With r2SCAN + spin-orbit coupling, we obtain for Mn2Pd6B in No. 225 a total spin magnetisation (μ₀M_spin) of 0.85 T.
Calculations on Hf4FeCo3 in I4/mmm with r2SCAN + spin-orbit coupling yield a total spin magnetisation (μ₀M_spin) of 0.29 T.
With r2SCAN + spin-orbit coupling, we obtain for MnRh2Cu in No. 123 a total spin magnetisation (μ₀M_spin) of 0.94 T.
With r2SCAN + spin-orbit coupling, we obtain for MnCo3B4 in No. 6 a total spin magnetisation (μ₀M_spin) of 0.42 T. As measured, Co0.75Mn0.25B (alloy, Pnma) has a saturation moment per atom of 0.2646 μB (VSM).
With r2SCAN + spin-orbit coupling, we obtain for KCaMoF6 in P-31c a total spin magnetisation (μ₀M_spin) of 0.22 T.
With r2SCAN + spin-orbit coupling, we obtain for MnCo3Si4 in No. 146 a total spin magnetisation (μ₀M_spin) of 0.27 T.
Calculations on CoNi9Ge2 in No. 123 with r2SCAN + spin-orbit coupling yield a total spin magnetisation (μ₀M_spin) of 0.47 T.
With r2SCAN + spin-orbit coupling, we obtain for Ti3VS4 in No. 10 a total spin magnetisation (μ₀M_spin) of 0.08 T.
With r2SCAN + spin-orbit coupling, we obtain for Fe6RhIr in No. 123 a total spin magnetisation (μ₀M_spin) of 2.20 T.
With r2SCAN + spin-orbit coupling, we obtain for Co2PdPtSi2 in No. 99 a total spin magnetisation (μ₀M_spin) of 0.07 T.
With r2SCAN + spin-orbit coupling, we obtain for RbTi2Br6 in C2/m a total spin magnetisation (μ₀M_spin) of 0.12 T.
Calculations on Nb2Co3Ni3 in No. 47 with r2SCAN + spin-orbit coupling yield a total spin magnetisation (μ₀M_spin) of 0.09 T.
Calculations on V3NiP4 in Pm with r2SCAN + spin-orbit coupling yield a total spin magnetisation (μ₀M_spin) of 0.10 T.
Calculations on CuRhVS4 in No. 74 with r2SCAN + spin-orbit coupling yield a total spin magnetisation (μ₀M_spin) of 0.12 T.